DFT results

Within r2SCAN+rVV10, BiCuP₂Se₆ (R3̄, rhombohedral) is found to have a u_rms,∥c(Bi, 298 K) of 0.181 angstrom, an rms thermal displacement of Bi atoms normal to the c axis at 298 K of 0.111 angstrom, a u_rms,∥c(Cu, 298 K) of 0.228 angstrom, an rms thermal displacement of Cu atoms normal to the c axis at 298 K of 0.130 angstrom, a u_rms,∥c(P, 298 K) of 0.159 angstrom and an rms thermal displacement of P atoms normal to the c axis at 298 K of 0.104 angstrom.
AsPS₃ (Ima2, orthorhombic) was studied in r2SCAN+rVV10, where its EFG tensor eigenvalue Vzz for As equals -19.4 ×10²¹ V/m², its arsenic electric field gradient (EFG) asymmetry parameter equals 0.29, its As quadrupolar coupling magnitude equals 146 MHz, its position of the highest-frequency peak in the arsenic NQR spectrum equals 74.1 MHz, its EFG tensor eigenvalue Vzz for P equals -5.00 ×10²¹ V/m² and its phosphorus electric field gradient (EFG) asymmetry parameter equals 0.78.
Within AM05, Ag5Cu2 (R-3m) is found to have a computed band gap Eg of 0.00 eV.
Ta2Ni21B6 (Fm-3m) was studied in r²SCAN, where its Ta 5d partial density of states at the Fermi level per eV per Ta atom equals 0.63, its Ni 3d partial density of states at the Fermi level per eV per Ni atom equals 0.66 and its B 2p partial density of states at the Fermi level per eV per B atom equals 0.25.
TaP(101) (I4₁md)/Y₃Al₅O₁₂(110) (Ia3̄d) was studied in r2SCAN+rVV10 (remark: this method failed a lab check: work of separation), where its ideal work of separation equals 1.87 J/m².
Within r²SCAN, Pt₆AgZn₁₀ (P3̄1m, trigonal) is found to have an unscreened free-carrier plasma energy ħω_p of 5.69 eV, an unscreened plasma energy (minimum over polarisation directions) of 5.58 eV, an energy of the lowest plasmon mode of 13.37 eV, a quasi-static Q_LSPR (−ε1/ε2) at 633 nm of 1.5, a solar absorptance αs (opaque) of 24 % and a T_vis of a 10 nm film of 37 %.
CaGa2VO6 (C2/c) was studied in r2SCAN+U shifted to the HSE06 gap, where its optical absorption edge at 1 μm⁻¹ (direct transitions only) equals 3.35 eV, its computed absorption onset relative to the band gap equals 0.06 eV, its optical absorption edge at 10 μm⁻¹ (direct transitions only) equals 5.71 eV, its 589 nm absorption coefficient due to k-conserving transitions equals 0.00 per μm and its theoretical maximum power conversion efficiency of a 0.5 μm thick solar cell from direct absorption equals 0.7 %.
TiRu₃Al₂ (Cmmm, orthorhombic) was studied in r2SCAN+rVV10, where its formation energy equals -0.79 eV/atom.
Within r2SCAN+SOC, TiCr3Ni12 (P4/mmm) is found to have a titanium orbital moment m_orb for S ∥ c of -0.003 μB and a titanium orbital moment m_orb for S ∥ a of -0.004 μB.
Experiment gives C11H17NO3 (P1) a volume of 8.79 Å³/atom (150 K, diffraction). C₁₁H₁₇NO₃ (P1, triclinic) was studied in rVV10, where its volume per atom equals 8.3 Å³ per atom.
LaCoN₃ (C2/m, monoclinic) was studied in r2SCAN+SOC, where its valence-band spin splitting equals 0.00 meV, its coefficient α of the SOC-induced valence-band spin splitting equals 0.00 eV Å, its spin splitting of the conduction band equals 0.00 meV and its linear spin-splitting coefficient of the conduction band equals 0.00 eV Å.
Ba2Ca3Ag2 (C2/m) was studied in r²SCAN, where its N(E) within ~0.2 eV of EF equals 0.855 states/eV per atom.